Simulation summary

Crystal	Space group	System	Theory	Result	measured
cesium iron selenide (CsFe<sub>2</sub>Se<sub>3</sub>)	Cmcm, no. 63	-	r2SCAN+rVV10	nearest neighbours (Fe–Se) 2.34 Å; nearest neighbours (Cs–Se) 3.68 Å	-
gallium bismuth phosphide (Ga<sub>2</sub>BiP)	I-42d, no. 122	-	HSE06+D3	energy of formation -0.2 eV per atom	-
LaCF	C2/m, no. 12	-	r2SCAN meta-GGA	width of hyperbolic range 2.03 eV; mean interband ε2 from 800 to 2500 nm 2.3	-
MgZnSeS	P3m1, no. 156	mobile electrons	HSE06+SOC	highest power factor over relaxation time (300 K) 1.8 ×10¹⁰ W/(m K² s); highest power factor over relaxation time (600 K) 4.8 ×10¹⁰ W/(m K² s); highest power factor over relaxation time (900 K) 8.6 ×10¹⁰ W/(m K² s)	-
titanium palladium nitride (Ti<sub>3</sub>PdN)	Cmcm, no. 63	-	r2SCAN meta-GGA	plasma frequency 2.98 eV; rms Fermi velocity 2.58 ×10⁵ m/s; resistivity times mean free path 15.4 ×10⁻¹⁶ Ω m²; lowest plasma frequency 2.59 eV; highest plasma frequency 3.43 eV; resistivity times mean free path along best axis 13.1 ×10⁻¹⁶ Ω m²	-
CaY2Zn	P4/mmm	-	r2SCAN meta-GGA	computed band gap 0.0 eV	-
hafnium zirconium oxide (Hf<sub>3</sub>ZrO<sub>8</sub>)	I-42m, no. 121	Al on the Hf site (Al<sub>Hf</sub>), site 2a at 0 0 0	r2SCAN with HSE06 band edges	emission width at 300 K (electron capture at charge 0) 0.82 eV	-
C<sub>4</sub>H<sub>7</sub>CdN<sub>3</sub>O<sub>6</sub>S	P-1, no. 2	-	r2SCAN+rVV10	hole mass (at 14° from [10−1]) 1.4 m_e; hole mass (at 20° from [110]) 6.2 m_e; hole mass (at 23° from [1−11]) 11 m_e	-
stannite copper cadmium germanium selenide	-	(001) facet, terminated by half a plane of Cu over 2 Se	r2SCAN meta-GGA	computed gap at face 0.16 eV	-
zinc carbide (Zn<sub>2</sub>C)	Fm-3m, no. 225	-	DFT-LDA	bulk modulus 167 GPa	-
Sc6PtAu5	Immm	-	r2SCAN meta-GGA	interband ε2 (3 eV) 6.2; interband ε2 (5 eV) 9.4	-
Na5Cd12In12	I-43m	-	r2SCAN, from the optical spectrum	plasma energy of the free electrons 3.51 eV	-
thallium palladium fluoride (TlPdF<sub>6</sub>)	P-1, no. 2	-	r2SCAN meta-GGA	electrons per atom (filled shells, F 2p) 5.6; band centre from the valence band top (filled shells, F 2p) -3.62 eV	-
LaBS3	C2/m	-	evGW0@r2SCAN	computed smallest direct gap 3.947 eV	LaBS3 (Pna21): band gap = 2.9 eV (powder, diffuse reflectance)
barium tungsten fluoride (BaWF<sub>7</sub>)	P2<sub>1</sub>/m, no. 11	-	r2SCAN+U	energy above hull 0.0 meV/atom; density 5.81 g/cm³	-
CsRb<sub>3</sub>P<sub>2</sub>O<sub>7</sub>	C2/m, no. 12	-	r2SCAN meta-GGA	electron density of states mass 0.45 m_e; effective density of conduction states at 300 K 7.5e+18 per cm³; distance to the next conduction band 1.29 eV; hole mass 6.6 m_e; hole density of states mass 6.9 m_e; effective density of valence states at 300 K 4.6e+20 per cm³	-
barium lanthanum manganese sulfide (BaLaMn<sub>2</sub>S<sub>5</sub>)	P4/mmm, no. 123	-	r2SCAN meta-GGA	bulk modulus 62 GPa	-
lanthanum silver oxide (LaAgO<sub>2</sub>)	R-3m, no. 166	-	r2SCAN meta-GGA	lattice thermal conductivity along a at 300 K by the Boltzmann equation in r2SCAN 7.95 W/(m K); lattice thermal conductivity along b at 300 K by the Boltzmann equation in r2SCAN 7.95 W/(m K); lattice thermal conductivity along c at 300 K by the Boltzmann equation in r2SCAN 9.46 W/(m K); free path beyond which half of the heat is carried at 300 K by the Boltzmann equation in r2SCAN 40.0 nm; mean lattice thermal conductivity with one isotope of each element at 300 K by the Boltzmann equation in r2SCAN 8.49 W/(m K); share of the heat-carrying phonons' scattering that is by four-phonon collisions at 300 K by the Boltzmann equation in r2SCAN 13.3 %	-
LuRh4B4	I41/acd	-	r2SCAN meta-GGA	colour CIELAB (L*) 78; colour CIELAB (a*) -1; colour CIELAB (b*) 0.00; colour CIELAB (C*) 1	-
cesium hydride (CsH)	R3m, no. 160	-	TPSS	volume 32 Å³ per atom	CsH (Fm-3m): volume = 32.40 Å³/atom (diffraction)
cesium magnesium fluoride (Cs<sub>3</sub>MgF<sub>5</sub>)	I4/mcm, no. 140	-	r2SCAN meta-GGA	field gradient Vzz (Mg) -0.48 ×10²¹ V/m²; field gradient's asymmetry (Mg) 0.00; quadrupole coupling size (Mg) 2.29 MHz; highest NQR line (Mg) 0.688 MHz	-
gold selenide (AuSe<sub>2</sub>)	P2<sub>1</sub>/m, no. 11	-	HSE06 hybrid DFT	computed band gap with spin-orbit coupling 0.00 eV	-
Mg-Hf-Rh-Zn compound MgHf<sub>2</sub>Rh<sub>4</sub>Zn	R-3m, no. 166	-	r2SCAN meta-GGA	wavelength (dip in reflectance) 520 nm; reflectance (dip in reflectance) 30 %	-
indium antimonide-IV	Cmcm, no. 63	-	r2SCAN+rVV10	width of hyperbolic range 0.00 eV; mean interband ε2 from 800 to 2500 nm 36	-